Computed values

r²SCAN gives a random substitutional alloy of Gd₃Nb₀.₅Sb₀.₅O₇ in Cmcm, orthorhombic (remark: The cell didn't keep the structure that is given, since the atoms of one kind of site moved 0.18 Å together, so its values are those of a distorted form) a ΔHf of -3.36 eV per atom.
r²SCAN predicts that Co3MoN4 in I-42m has a largest local moment of 1.78 Bohr magnetons and a μ_0M_s of 0.00 T.
SOGGA predicts that tetragonal Ca₂IrH₅ in I4mm, tetragonal has a CBM effective mass of 0.60 m0.
PET-OMat-S+D3(BJ) (machine-learned potential) predicts that ZrSHCl in R3m (-1.2% uniaxial strain along [1-100]) has an atomic volume of 16.5 A^3/atom.
r²SCAN predicts that triclinic LaNbO₃(TeO₃) in P-1, triclinic has an atomic volume of 14.6 A^3/atom. In the lab, it shows a volume of 14.45 Å³/atom (diffraction).
r²SCAN gives hexagonal Pr₅Ru₁₉P₁₂ in P-62m, hexagonal a ρλ figure of merit along the worst transport axis of 76.2 ×10⁻¹⁶ Ω m².
RPBE predicts that the (100) surface of Pt5Ge2 in C2/c (remark: on (100), next to Ge and Pt) has a RPBE activation energy for O₂ dissociation from the gas phase of 0.60 eV, a RPBE energy of O₂ fragments coadsorbed on neighboring sites of -1.39 eV and an O₂ dissociation TS energy (RPBE) of 0.59 eV.
MACE-MPA-0 (machine-learned potential) predicts that tetragonal Zr₂VNiGe₂ in P-4m2, tetragonal has an elastic stiffness coefficient c44 of 64.45 GPa, a Voigt-Reuss-Hill Poisson ratio ν_VRH of 0.277, a polycrystalline longitudinal sound velocity of 5.777 km s⁻¹, a polycrystalline transverse sound velocity of 3.207 km s⁻¹ and a Debye temperature from elastic constants of 416.3 K.
r²SCAN gives orthorhombic Ni₂PtCu in Cmmm, orthorhombic a volume-specific absorption cross-section σ_abs/V of a small sphere in H₂O (400–700 nm) of 17 μm²/μm³ and a volume-specific absorption cross-section σ_abs/V of a small sphere in H₂O (700–1350 nm) of 3.5 μm²/μm³.
r2SCAN+rVV10 predicts that the triclinic CuAlCOCl₄ (001) surface in P-1, triclinic (Cl termination above Cl and CuAlCO) has an outward displacement of the outermost Cl atoms relative to the slab centre of -1.48 Å.
r2SCAN+rVV10 gives monoclinic NbPdTe₂ in P2₁/c, monoclinic a N(EF) of 0.35 per eV per atom.
r2SCAN+rVV10 with HSE06 band edges predicts that Al(Si) in monoclinic Ba₂SiSe₄ in P2₁/m, monoclinic (in the growth regime where the defect forms most readily) (remark: further charges may be stable) has a defect formation energy with EF halfway between the VBM and CBM of -0.36 eV.